First-principles data

- cubic Y2O3 (Ia-3): r2SCAN+rVV10 energy of cohesion 7.37 eV/atom [lab value: cohesive energy 7.21 eV per atom (with the zero-point motion left in, extrapolated to 0 K, from enthalpies of formation and atomisation)]
- tungsten(VI) chloride (WCl6) (R-3), using the r2SCAN-rVV10 relaxed structure: diffusion Monte Carlo energy of cohesion 3.13 eV/atom
- AgTlSe2 (P-31m): r2SCAN+rVV10 energy of cohesion 2.66 eV/atom
- trizinc diarsenide (Zn3As2) (P4_2/nmc): r2SCAN energy of cohesion 2.24 eV/atom
- wolframite-type MgWO4 (P2/c), on the r2SCAN structure: AFQMC energy of cohesion 6.15 eV/atom
- α-Bi2O5Se (Aem2): r2SCAN energy of cohesion 3.86 eV/atom
- ZnWO4 (P2/c): r2SCAN energy of cohesion 5.61 eV/atom